Simulation summary

At the HSE06+SOC level, electrons in AlAsO3 (R-3) shows a Seebeck coefficient (1e+18 cm⁻³ doping, 900 K) of -784 μV/K, a Seebeck coefficient (1e+19 cm⁻³ doping, 900 K) of -586 μV/K, a Seebeck coefficient (1e+20 cm⁻³ doping, 900 K) of -388 μV/K and a Seebeck coefficient (1e+21 cm⁻³ doping, 900 K) of -190 μV/K.

At the r²SCAN+rVV10 level, Ba2MgP2 (Ibam) shows a one-dimensional r.m.s. amplitude of vibration of barium atoms at 0 K of 0.043 Å, a one-dimensional r.m.s. amplitude of vibration of magnesium atoms at 0 K of 0.057 Å and a one-dimensional r.m.s. amplitude of vibration of phosphorus atoms at 0 K of 0.057 Å.

According to DFT (r2SCAN), Sc4TiN5 (I4/mmm, No. 139) has a bulk resistivity at room temperature of 31 μΩ·cm.

According to r²SCAN+rVV10, SbPS (P1) has an elastic stiffness C45 of 2.8 GPa, an elastic stiffness C46 of 1.1 GPa and an elastic stiffness C56 of -6.2 GPa.

According to DFT (r2SCAN), NdPt2Ge2 (I4/mmm) has a bandwidth of hyperbolic dispersion of 0.00 eV and an average interband dielectric loss factor ε″ over the 800–2500 nm band of 29.

According to r²SCAN+rVV10, LiBiO2 (Ibam, No. 72) has a theoretical minimum direct band gap of 2.59 eV and a theoretical E_g (with SOC) of 2.41 eV.

In experiments on NaSi (C2/c), the bulk modulus is 24 GPa (powder, Murnaghan equation of state). According to DFT (r2SCAN), NaSi (C2/c, No. 15) has a bulk modulus K of 20 GPa.

According to DFT (r2SCAN), Co3PdN (Pm-3m) has a modulus of rigidity (G) of 86 GPa.

At the DFT (r2SCAN) level, Ge→S substitution at the TiGe2(010)/Ge(001) junction interface (1.24×10¹⁴/cm²) (remark: the Fermi level reaches a band edge; an idealized interface; this method failed its lab check) shows an n-type SBH of 0.34 eV and a φ_B,p of 0.01 eV.

According to r²SCAN+rVV10, Mg2Cd2Te3Se (C2, No. 5) has a D_calc of 4.73 g/cm³, an energy relative to the most stable decomposition products of 41 meV per atom and a cohesive energy per atom of 2.89 eV atom⁻¹.

According to DFT-PBEsol, the point defect Te_Se^0 in GeSeTe (C2, No. 5) (36-site supercell, all Δμ = 0 relative to the elemental phases) has an E_form of 0.4 eV.

According to hybrid DFT (HSE06), SrLaCuTeS2 (Cmcm, No. 63) has a clamped-ion dielectric permittivity ε(∞) of 5.70, a refractive index of 2.39, a birefringence of 0.226, an optical reflectivity at photon energies below E_g of 0.168 and an optical polarizability of 24.1 Å³ per formula unit.

At the DFT-PBEsol level, RbKNa2SeS (Imm2, No. 44) (remark: without LO-TO splitting) shows a highest phonon wavenumber at q = 0 (without LO–TO splitting) of 226 cm^-1.

According to DFT (r2SCAN), NdCuAl (P-62m, No. 189) has a reflectivity at 450 nm of 52 %, a reflectivity at 550 nm of 55 %, a reflectivity at 633 nm of 55 % and a reflectivity at 650 nm of 55 %.

At the DFT-PBEsol level, TiV2MoO6 (R3, No. 146) (+2.4% biaxial strain parallel to (11-20), zero out-of-plane strain) (remark: doubtful) shows a lowest ω_opt(Γ) (< 0 if imaginary) of 150.4 cm^-1.

According to DFT (r2SCAN), BaSr2In (P4mm, No. 99) has a bulk modulus K of 16 GPa.